Simulation summary

| Crystal | Space group | Case | experiment | Functional | Result |
|---|---|---|---|---|---|
| K2TcBr2Cl4 | C2/m | - | - | DFT-HSE06 | theoretical least direct gap 3.14 eV |
| zinc blende magnesium selenide | - | - | band gap 4.05 eV (zinc blende, 300 K); MgSe (cubic): density 4.2 g/cm³ | DFT-HSE06 | theoretical least direct gap 3.60 eV; density 3.24 g/cm³; energy above competing phases 6 meV/atom |
| MgZn₂As₂ (magnesium zinc arsenide) | P3̄m1 | - | - | DFT-HSE06 | theoretical least direct gap 1.60 eV; theoretical band gap with spin-orbit coupling 0.59 eV |
| o-silicon monophosphide | - | cell and ions relaxed in r2SCAN+rVV10 | band gap 1.71 eV | DD-r²SCANH | theoretical least direct gap 2.15 eV |
| C₁₂H₁₄Cl₂N₂Sn | P2₁/c | - | - | DFT-HSE06 | theoretical least direct gap 3.62 eV; theoretical band gap with spin-orbit coupling 3.58 eV; theoretical least direct gap with spin-orbit coupling 3.62 eV |
| Li₂FeP₂O₇ | C2/c | - | - | DFT-HSE06 | theoretical least direct gap 4.31 eV |
| Ba₂Cu₃F₁₀ (barium copper fluoride) | C2/m | - | - | DFT-r2SCAN | theoretical least direct gap 0.16 eV |
| Ag₈SnTe₆ (silver tin telluride) | Pmn2₁ | - | - | DFT-HSE06 | theoretical least direct gap 0.77 eV; theoretical band gap with spin-orbit coupling 0.65 eV; theoretical least direct gap with spin-orbit coupling 0.65 eV |